DFT results

DFT (r2SCAN) gives La2Al3Ge4 (010) (Cmce) (terminated by a half layer of Al, with Ge beneath) an isotropic surface stress f (tensile positive) of 1.0 N/m. DFT (r2SCAN) gives NiRhPdSn (I-4m2) an avg. Bader vol. (Ni) of 11.6 Å³, an avg. Bader vol. (Rh) of 16.5 Å³, an avg. Bader vol. (Pd) of 16.0 Å³ and an avg. Bader vol. (Sn) of 14.9 Å³. DFT (r2SCAN) gives ZrNbMoIr (F-43m) a volume per atom of 17.1 Å³ per atom. DFT (r2SCAN) predicts that Cr2Ru (Fd-3m) has a bulk modulus under hydrostatic loading of 273 GPa. HSE06 with spin–orbit coupling predicts that rocksaline MgMoN2 has a Seebeck coefficient Sc of the undoped material at 900 K of 786 μV/K. r2SCAN+U gives CoVO3 (P-1) (at 300 K) a phononic part of the thermal conductivity for heat flow along the crystallographic a axis of 11 W m⁻¹ K⁻¹, a b-axis lattice thermal conductivity of 9.9 W m⁻¹ K⁻¹ and a lattice thermal conductivity along the c axis of 9.3 W m⁻¹ K⁻¹. hybrid DFT (HSE06) predicts that K2ReN3 (Cmcm) has a calculated direct band gap of 1.52 eV, a calculated fundamental gap including spin–orbit effects of 1.39 eV and a calculated minimum direct band gap with spin-orbit coupling of 1.49 eV. PET-OMAD-S (machine-learned potential) gives Zn2SbBr (P-4m2) an incompressibility of 33 GPa. r2SCAN+U predicts that a randomly mixed alloy of YxCa1−xTiO3 (x = 0.5) (Pnma) has an average yttrium–oxygen nearest-neighbour (NN) separation of 2.43 Å and an average calcium–oxygen nearest-neighbour (NN) separation of 2.51 Å. LAK predicts that Pd3Cd (Pm-3m) has a mean density of states in a window of roughly ±0.2 eV centred on EF of 0.958 states/eV per atom and a mean carrier speed at the Fermi energy of 3.661 10⁵ m/s. DFT (r2SCAN) gives FrTaN2 (I-42d) a Vzz at the Fr nucleus of 0.24 ×10²¹ V/m², a Fr-site field-gradient asymmetry parameter of 0.00, a Vzz at the Ta nucleus of 0.146 ×10²¹ V/m², a Ta-site field-gradient asymmetry parameter of 0.00, a magnitude of e²qQ/h at the Ta site of 11.2 MHz and a highest NQR transition frequency for Ta of 2.40 MHz. hybrid DFT (HSE06) gives the complex formed by a Nb dopant on a Mo site and an O dopant on a S site in 2H-molybdenum disulfide (P63/mmc) (remark: shallow levels aren't counted) a charge state stable across the entire band gap of -1 e. DFT (r2SCAN) gives V3PtBe8 (P3m1) a worst-axis resistivity scaling figure of merit ρ0 × λ of 37.7 ×10⁻¹⁶ Ω m² and a spin polarization P of the electric current of 66 %. DFT (r2SCAN) gives SrCu4Au3O12 (Im-3) a total magnetic moment per atom of 0.04 μ_B/atom. DFT (r2SCAN) predicts that neutral antisite Zn on the La sublattice (next to 4 Si and 3 Zn) in La2ZnSi (P21/m) (32-atom cell, from the pure elements) has a formation energy E_f of 2.06 eV. PBEsol+U gives scheelite-type yttrium orthovanadate a calculated Eg of 3.11 eV. In experiments on YVO4 (I41/amd), the band gap is 3.7 eV (host lattice of activated phosphor). DFT (r2SCAN) predicts that Rb3TiOF5 (I4mm) has an energy above the convex hull of 0.0 meV per atom, a cohesive energy per atom of 4.66 eV atom⁻¹ and a mass density of 3.66 g/cm³. LDA+SOC predicts that CuAl (P4/mmm) has a mean density of states in a window of roughly ±0.2 eV centred on EF of 0.303 states/eV per atom. r2SCAN+rVV10 gives Sr5SnTe6 (C2/m) a F_vib(50 K) of 16 meV per atom, a F_vib(100 K) of 8 meV per atom, a F_vib(200 K) of -23 meV per atom, a F_vib(298 K) of -66 meV per atom, a F_vib(600 K) of -241 meV per atom and a F_vib(1000 K) of -535 meV per atom. DFT (r2SCAN) predicts that SrIr2O6 (2-1-14) (P-31m) (terminated by SrO (out of SrIr2O2), with 2 O, Ir2O (out of SrIr2O2) and 2 O beneath, from the bulk band edges) has an E_vac − E_VBM of 4.83 eV. DFT (r2SCAN) predicts that La2Rh5GaB2 (P4/mbm) has a bare plasma frequency ωpl of 4.02 eV, an rms electron group velocity at EF of 5.18 ×10⁵ m/s, a ρ0 × λ of 16.7 ×10⁻¹⁶ Ω m², a lowest plasma frequency ωp of 3.66 eV, a largest intraband plasma frequency of 4.66 eV and a ρ0λ along the best axis of 10.7 ×10⁻¹⁶ Ω m². DFT (r2SCAN) predicts that MgCu2O3 (Pmmn) (+0.5% uniaxial strain along [100]) has a lattice constant a of 4.047 Å, a b lattice parameter of 9.315 Å, a cell length c of 3.157 Å, a mass density of 5.564 g/cm³, a ⟨dNN⟩ of 1.934 Å and a shortest Cu–X distance (X in the first shell) of 1.902 Å. Experimentally, MgCu2O3 (Pmmn) has a = 4, b = 9.35, c = 3.19 Å (diffraction, on the paper's own axes). rev-vdW-DF2 gives InAsTe3 (R3m) a volume per atom of 29.5 Å³ per atom. DFT (r2SCAN) predicts that SrPtZn2 (Cmcm) has an elastic stiffness constant C11 of 103 GPa, an elastic stiffness constant C12 of 28.6 GPa, an elastic stiffness constant C13 of 60.1 GPa, an elastic stiffness constant C22 of 76.7 GPa, an elastic stiffness constant C23 of 24.3 GPa and an elastic stiffness constant C33 of 72.4 GPa. DFT-PBEsol gives MnRhCoSi (F-43m) a ΔEf of -0.48 eV atom⁻¹. r2SCAN with spin–orbit coupling gives SrCu2TiS4 (I222) a hole-band spin splitting of 0.00 meV, a valence-band spin-splitting constant of 0.11 eV Å, a spin-splitting energy ΔE (CB) of 0.00 meV and a linear spin-splitting coefficient of the conduction band of 0.06 eV Å. DFT (r2SCAN) gives CoNi12Au3 (P4/mmm) (on the lattice of CoNi12Cu3) a ⟨dNN⟩ of 2.428 Å and a ⟨d⟩ from the Au site to its 12 NNs of 2.496 Å. DFT (r2SCAN) predicts that Ta2MoIr (P4/mmm) has a volume per atom of 16.4 Å³ per atom. r2SCAN+rVV10 gives Ba2SrTe3 (Immm) an electron effective mass mn* (density of states) of 0.89 mₑ, a CB effective density of states at 300 K of 2.1e+19 cm^-3, an energy separation to the next conduction band of 0.43 eV, an effective mass of holes of 0.67 mₑ, an effective hole mass for density of states calculations of 1.4 mₑ and a Nv at 300 K of 4e+19 cm^-3. DFT (r2SCAN) predicts that VSb6O12 (R-3) has a mass density of 5.63 g/cm³, an energy relative to competing phases of 155 meV per atom, a cohesive energy per atom of 4.32 eV atom⁻¹ and a DOS at EF of 0.32 per eV per atom. r2SCAN+rVV10 with HSE06 band edges gives Fd-3m SrPd2(100) on P63mc InN(10-10) (remark: this method failed a lab check: a barrier's change between two metals on one substrate) an Ec − EF at the interface of -0.672 eV and an EF − Ev at the interface of 1.36 eV. MACE-MPA-0 (machine-learned potential) predicts that In2B6N5P3 (P3m1) has a lowest zone-centre optic mode frequency (negative when imaginary) of 39.83 1/cm.